tetragonal ordered Mg0.5Cd0.5Se [P-4m2, tetragonal]
functional: r2SCAN+rVV10
in-plane (ab) electron effective mass: 0.17 m₀
effective electron mass in the c direction: 0.19 m₀

triclinic C28H22N2O18Sm2 [P-1, triclinic]
functional: r2SCAN+rVV10
electron density-of-states effective mass: 11 m₀
effective density of states in the conduction band at room temperature: 9.6e+20 per cm³
gap to the next-higher conduction band: 0.00 eV
mh: 6.7 m₀
density of states effective mass of holes: 6.3 m₀
effective density of states for holes at room temperature: 4e+20 per cm³

hexagonal In3IrRh2Y3 [P-62m, hexagonal]
functional: DFT (r2SCAN)
Fermi-level DOS including spin-orbit effects: 0.61 per eV per atom

rhombohedral BiS3Sc [R3c, rhombohedral]
functional: r2SCAN shifted to the HSE06 gap
calculated absorption onset energy minus bandgap: 0.04 eV
absorption threshold for vertical transitions at α = 10 μm⁻¹: 2.94 eV
direct contribution to the absorption coefficient at 589 nm: 0.00 per μm
ideal solar cell efficiency for a 0.5 μm thick absorber with direct absorption only: 12.7 %

tetragonal AgIn2 [I41/amd, tetragonal]
functional: DFT (r2SCAN)
spectral extent of optical hyperbolicity: 0.00 eV
mean ε2 over 800–2500 nm (interband only, no Drude term): 69

Ba2P2S6 [P21/c]
functional: r2SCAN+rVV10 and r2SCAN
dominant Raman mode frequency: 385 1/cm
percentage of the total Raman spectral area in the strongest line: 31
Raman efficiency dS/dΩ of the most intense line: 840 ×10⁻⁹ per cm per sr
Raman scattering efficiency integrated over the whole spectrum: 2700 ×10⁻⁹ per cm per sr
mean optical dielectric constant: 4.64

orthorhombic AuCd [Pnma, orthorhombic]
functional: DFT-PBEsol
D_calc: 14.16 g/cm^3
average distance from each atom to its closest neighbor: 2.888 Å
unit-cell parameter a: 5.194 Å
unit cell dimension b: 4.795 Å
c: 5.827 Å
average distance from the Cd site to its 8 nearest neighbors: 2.934 Å
experiment: AuCd (trigonal, P31m): density = 14.02 g/cm³ (298 K, X-ray density, X-ray diffraction)

monoclinic AsAuGe [C2, monoclinic], T = 300 K
functional: DFT (r2SCAN)
lattice heat conductivity: 20 W/(m·K)
κ_lat without phonon-isotope scattering: 20 W/(m·K)
κph with boundary scattering for 100 nm grains: 8.0 W/(m·K)
thermal diffusivity due to phonons: 11 mm²/s
constant-volume heat capacity: 1.79 MJ/(m³ K)
heat-capacity-weighted anharmonic linewidth (% of frequency): 0.47

orthorhombic AgK2S4V [Fddd, orthorhombic], positive charge carriers (holes)
functional: HSE06 + SOC
Seebeck coefficient S at T = 900 K and doping concentration 1e+18 cm⁻³: 739 μV K⁻¹
Seebeck coefficient S at T = 900 K and doping concentration 1e+19 cm⁻³: 541 μV K⁻¹
Seebeck coefficient S at T = 900 K and doping concentration 1e+20 cm⁻³: 344 μV K⁻¹
Seebeck coefficient S at T = 900 K and doping concentration 1e+21 cm⁻³: 164 μV K⁻¹

Ba2Cd2As2O [I4/mmm]
functional: hybrid DFT (HSE06)
remark: without LO-TO splitting
highest phonon wavenumber at q = 0 (without LO–TO splitting): 309 1/cm

rhombohedral Ag3As2K3 [R-3m, rhombohedral], Ag self-interstitial
functional: hybrid DFT (HSE06)
donor level (+/0) above Ev: 1.61 eV
donor level (+/0) below Ec: 0.03 eV

tetragonal FNa5Nd4O16Si4 [I-4, tetragonal], F-site vacancy
functional: r2SCAN with HSE06 band edges
remark: further charges may be stable
zero-phonon energy for hole capture at a centre of charge 0: 4.94 eV
mean phonon energy of the q → q + 1 hole-capture transition with q = 0: 50 meV
peak emission energy Eem for hole capture at charge 0 (if radiative): 3.54 eV

GaSb-I
functional: r2SCAN+rVV10
atomisation energy per atom: 3.12 eV atom⁻¹
experiment: cohesive energy = 580 kJ/mol (zinc blende)

monoclinic Ga4Pd2Sr3 [C2/m, monoclinic]
functional: DFT (r2SCAN)
interband contribution to ε2 at 0.5 eV: 75
interband contribution to ε2 at 0.75 eV: 35
interband contribution to ε2 at 1 eV: 23
interband contribution to ε2 at 1.25 eV: 23
interband contribution to ε2 at 1.5 eV: 21
interband contribution to ε2 at 2 eV: 8.8

Ba4CuAuSi6 [Fmm2]
functional: DFT (r2SCAN)
bulk modulus B0: 60 GPa

2H-Se2W [P63/mmc, hexagonal], uniaxially strained by -0.5% along [11-20]
functional: rev-vdW-DF2
mean atomic volume: 20 Å^3/atom
experiment: unstrained Se2W (P63/mmc): volume = 20.26 Å³/atom (diffraction)

Ca2LaGaS5 [Cmc21]
functional: DFT (r2SCAN)
D_calc: 3.64 g/cm^3
signed distance to the hull of all other phases (positive above): 52 meV atom⁻¹
atomization energy per atom: 4.84 eV atom⁻¹

cubic CoGaHfMg [F-43m, cubic]
functional: revTPSS
calculated band gap: 0.0 eV

Y2B3C2 [Cmmm], neutral B vacancy, site 4j at 0 0.28 0.5, B-rich
functional: DFT (r2SCAN)
defect formation energy (no ionic relaxation): 3.48 eV

Pb2MnO4 [P-421c]
functional: BEEF-vdW
enthalpy of formation: -1.4 eV atom⁻¹

monoclinic BeBr5KPb [C2/c, monoclinic]
functional: r2SCAN+rVV10
energy above the ground-state hull: 57 meV atom⁻¹
atomization energy per atom: 3.20 eV atom⁻¹
D_calc: 4.12 g/cm^3
E_form (SOC): -1.244 eV atom⁻¹

Zn3GaAlSe6 [R3], (11-20) surface, ending in Zn over Zn2Se3, from the bulk band edges
functional: DFT (r2SCAN)
E_vac − E_CBM: 4.0 eV

cubic CoIrMnSn [F-43m, cubic]
functional: DFT (r2SCAN)
⟨V_Bader⟩(Mn): 10.6 Å3
⟨V_Bader⟩(Co): 12.4 Å3
⟨V_Bader⟩(Ir): 20.5 Å3
⟨V_Bader⟩(Sn): 15.0 Å3

YWN3 [P21/m], W on Y's site
functional: hybrid DFT (HSE06)
triple donor level (3+/2+) above Ev: 1.30 eV
triple donor level (3+/2+) below Ec: 1.09 eV
double donor level (2+/+) above Ev: 1.65 eV
double donor level (2+/+) below Ec: 0.74 eV
donor level (+/0) above Ev: 2.16 eV
donor level (+/0) below Ec: 0.22 eV

CuCo4GaS8 [F-43m]
functional: DFT (r2SCAN)
dominant Raman mode frequency: 286 1/cm
percentage of the total Raman spectral area in the strongest line: 26
Raman efficiency dS/dΩ of the most intense line: 5900 ×10⁻⁹ per cm per sr
Raman scattering efficiency integrated over the whole spectrum: 23000 ×10⁻⁹ per cm per sr
mean optical dielectric constant: 14.01

Sr2AuAl4Si3 [P-4m2]
functional: DFT (r2SCAN)
unscreened Drude ħω_p: 4.20 eV
smallest principal value of unscreened ħω_p: 1.15 eV
lowest plasmon energy: 13.58 eV
fraction of incident sunlight absorbed by an opaque specimen: 39 %
T_vis of a 10 nm film: 22 %
spectral extent of optical hyperbolicity: 0.60 eV

Mn2GeO4 [Pbam]
functional: r2SCAN+U and HSE06
wavenumber ν̃ of the most intense IR line: 332 1/cm
maximum IR mode intensity: 1622 km/mol
total infrared absorption intensity: 4799 km/mol
frequency of the highest polar LO mode: 682 1/cm

orthorhombic B2S4Sr [Cccm, orthorhombic], T = 300 K
functional: DFT (r2SCAN)
median heat-carrier MFP: 25 nm
median phonon group velocity (heat-carrying modes): 3.4 km s⁻¹
median phonon lifetime (heat-carrying modes): 5.9 ps

hexagonal LiBrO4·3H2O [P63mc, hexagonal]
functional: r2SCAN+rVV10
remark: without LO-TO splitting
highest phonon wavenumber at q = 0 (without LO–TO splitting): 3681 1/cm

Ti2Nb3B6 [Cmmm]
functional: DFT (r2SCAN)
lightness in the CIE L*a*b* color space: 75
CIELAB a*: 2
CIE b*: 3
metric chroma C*ab: 4

tetragonal Al2InIr3 [P4/mmm, tetragonal]
functional: DFT (r2SCAN)
Fermi-level DOS including spin-orbit effects: 0.30 per eV per atom

orthorhombic Ga3PtY4 [Imm2, orthorhombic]
functional: r2SCAN with the coupling to phonons
Sommerfeld constant γ from r2SCAN: 13.79 mJ/(mol K²)